First-principles data

DFT (PBEsol) predicts that NbAlCo4 (space group Pmma) (2 + 2 superlattice) has a mean atomic volume of 11.9 Å³/atom. r2SCAN meta-GGA gives MgRh₂Pt₈ (space group C2/m) a mean atomic volume of 15.0 Å³/atom. r2SCAN meta-GGA predicts that Rb₂MoO₂S₂ (space group C2/c) has a mean atomic volume of 25.8 Å³/atom. SevenNet-0 (machine-learned potential) predicts that CsKPbF₆ (space group P3m1) (biaxially strained by -2% in the (0001) plane) has a mean atomic volume of 19.4 Å³/atom. HSEsol gives Ag2CdSnTe4 (space group I-42m) a mean atomic volume of 32.7 Å³/atom. HSE06 hybrid DFT gives VSi (space group P2₁3) a mean atomic volume of 12.9 Å³/atom. PET-MAD-S 1.6 (machine-learned potential) predicts that potassium azide (KN₃) (space group R3̄m) has a mean atomic volume of 20.6 Å³/atom. Experimentally, KN3 (I4/mcm) has a volume of 16.62 Å³/atom (diffraction). r2SCAN meta-GGA gives WAl₄ (space group Cm) a mean atomic volume of 15.8 Å³/atom. GFN1-xTB (tight binding) predicts that Al₄NPAs₂ (space group P4̄m2) has a mean atomic volume of 18.7 Å³/atom. rVV10 gives C2H5N3O3 (space group Cc) (at 1 GPa) a mean atomic volume of 7.9 Å³/atom. As measured, C2H5N3O3 (Cc) at ambient pressure has a volume of 8.42 Å³/atom (77 K, diffraction). r²SCAN+rVV10 predicts that Ac₆AsP₅ (space group C2/m) has a mean atomic volume of 31.4 Å³/atom. HSE06+D3 gives B2O3 (space group P212121) a mean atomic volume of 10.2 Å³/atom. In experiments on B2O3 (P3121), the volume is 9.05 Å³/atom (diffraction). r²SCAN+rVV10 predicts that SrAgTe2Se4 (space group I-42m) has a mean atomic volume of 26.8 Å³/atom. DFT-LDA gives ordered Ga₀.₅Al₁.₅NBi (space group Cmm2) a mean atomic volume of 19.1 Å³/atom. r²SCAN+rVV10 predicts that MgAl2Se4 (space group Pnma) has a mean atomic volume of 22.3 Å³/atom. r2SCAN meta-GGA gives Fe7SnN2 (space group P4/mmm) a mean atomic volume of 11.5 Å³/atom. r2SCAN meta-GGA gives EuFeOSe (space group P4/nmm) a mean atomic volume of 17.8 Å³/atom. r2SCAN meta-GGA gives Ba₂Zn₂As₂O (space group I4/mmm) a mean atomic volume of 23.4 Å³/atom. DFT (PBEsol) predicts that Ir3AlB (space group R-3m) has a mean atomic volume of 13.4 Å³/atom. r²SCAN+rVV10 predicts that CsPrZnTe3 (space group Cmcm) has a mean atomic volume of 37.5 Å³/atom. In experiments on it, the volume is 37.15 Å³/atom (153 K, diffraction). r²SCAN+SOC predicts that Pt7Al (space group Fm-3m) (at 6 GPa) has a mean atomic volume of 14.7 Å³/atom. r²SCAN+U predicts that MgInNpCl6 (space group P-31c) has a mean atomic volume of 31.2 Å³/atom. r2SCAN meta-GGA predicts that LuBiRu2O7 (space group Imma) has a mean atomic volume of 12.1 Å³/atom. HSEsol predicts that Cu₉Al₂₇As₁₇NSe₁₈ (space group Pmm2) has a mean atomic volume of 21.4 Å³/atom. r²SCAN+U predicts that BaFe2F7 (space group P-1) has a mean atomic volume of 13.5 Å³/atom. r²SCAN+rVV10 gives ordered Mg₀.₂₅Cd₀.₇₅Se (space group P4̄3m) a mean atomic volume of 27.8 Å³/atom. PET-MAD-S 1.6 (machine-learned potential) predicts that FeSi (space group Pm-3m) has a mean atomic volume of 10.1 Å³/atom. r²SCAN+D3(BJ) gives Li₂ThBr₆ (space group P3̄1m) a mean atomic volume of 29.4 Å³/atom. r²SCAN+rVV10 predicts that CsLa₂CuSeS₃ (space group Cmcm) has a mean atomic volume of 27.6 Å³/atom. DFT (PBEsol) predicts that MgZrZn₂ (space group P4/mmm) has a mean atomic volume of 17.3 Å³/atom. r2SCAN meta-GGA gives Cu9Ga2Al (space group P4/mmm) a mean atomic volume of 12.1 Å³/atom. r2SCAN meta-GGA predicts that Ag3InHfO5 (space group P2/c) has a mean atomic volume of 14.9 Å³/atom.